DFT results

When rhombohedral antimony selenide is calculated with r²SCAN+rVV10, the mean atomic volume is 27 Å³/atom. As measured, Sb2Se3 (Pnma) has a volume of 27.09 Å³/atom (diffraction).

We ran r2SCAN on the (110) γ-Au5Zn8 surface in I-43m (top layer Zn, then 2 Zn) and found that its workfunction is 4.6 eV.

We ran r2SCAN on monoclinic Rb3NaV2O7 in C2/m and found that its ratio of bulk to shear moduli (K/G) is 1.75, its longitudinal speed of sound is 4.16 km/s, its v_t is 2.37 km/s, its average elastic wave velocity v_m is 2.63 km/s, its Debye temperature is 302 K and its minimum lattice thermal conductivity is 0.74 W/(m K).

When hexagonal ZrTaB4 in P6/mmm is calculated with r2SCAN, the Zr 4d projected DOS at the Fermi level (states/eV per Zr atom) is 0.38, the Ta 5d projected DOS at the Fermi level (states/eV per Ta atom) is 0.51 and the B 2p projected DOS at the Fermi level (states/eV per B atom) is 0.083.

We ran HSE06 on the (100) tetragonal HfPt8 surface in I4/mmm (film thickness 8.4 Å) and found that its workfunction is 5.3 eV.

When electrons in HgAs2O6 in P-31m is calculated with HSE06 with spin–orbit coupling, the maximum PF/τ at 300 K is 2.0 ×10¹⁰ W/(m K² s), the maximum PF/τ at 600 K is 5.7 ×10¹⁰ W/(m K² s) and the maximum PF/τ at 900 K is 10 ×10¹⁰ W/(m K² s).

When trigonal Cs3Na2CuF9 in P-3m1 is calculated with r2SCAN, the magnetization is 0.12 T and the spin polarisation P(E_F) is 12 %.

When orthorhombic ZrNbO4 in Cmmm is calculated with r²SCAN shifted to the HSE06 gap, the refractive index along the a axis at 589 nm is 3.46, the RI at 589 nm (along b) is 2.43 and the real part of the refractive index for E ∥ c at 589 nm is 0.83.